GdPd (Cmcm): calculated and measured properties

Volume
- calculated, HSE06: 23.14 Å³/atom
- calculated, MACE-MPA-0 (a learned potential that was trained on PBE), at its own relaxed structure and not DFT's: 23.47 Å³/atom
- calculated, AM05: 22.09 Å³/atom
- calculated, r2SCAN+D3: 22.36 Å³/atom
- calculated, PBE: 23.25 Å³/atom
- calculated, PBEsol: 22.04 Å³/atom
- calculated, PET-OMATPES (a learned potential that was trained on r2SCAN), at its own relaxed structure and not DFT's: 22.85 Å³/atom
- calculated, r2SCAN: 22.85 Å³/atom
- calculated, LDA: 21.27 Å³/atom
- calculated, PBE0: 23.2 Å³/atom
- calculated, r2SCAN+D4: 22.64 Å³/atom
- calculated, rev-vdW-DF2: 22.67 Å³/atom
- calculated, revPBE: 23.84 Å³/atom
- calculated, PET-OMat (a learned potential that was trained on PBE), at its own relaxed structure and not DFT's: 23.44 Å³/atom
- measured: 22.41 Å³/atom (diffraction)

Formation energy
- calculated, r2SCAN0: -0.92 eV/atom
- calculated, PBE0: -0.931 eV/atom
- calculated, PBEsol: -0.85 eV/atom
- calculated, HSE06: -0.926 eV/atom
- calculated, RPA, on the r2SCAN structure: -0.88 eV/atom
- calculated, r2SCAN: -0.85 eV/atom
- calculated, revPBE+D3: -0.812 eV/atom
- calculated, PBE: -0.869 eV/atom
- calculated, r2SCAN+D4: -0.843 eV/atom
- calculated, B3LYP: -1.057 eV/atom
- calculated, BLYP: -0.996 eV/atom
- calculated, MACE-MPA-0 (a learned potential that was trained on PBE), at its own relaxed structure and not DFT's: -0.883 eV/atom
- calculated, optB86b-vdW: -0.881 eV/atom
- calculated, LDA: -0.863 eV/atom
- measured: -165 kJ/mol, or -0.856 eV/atom (formation enthalpy, 298 K, high temperature calorimetry)
- measured: -165.2 kJ/mol, or -0.8561 eV/atom (formation enthalpy, powder, direct synthesis calorimetry)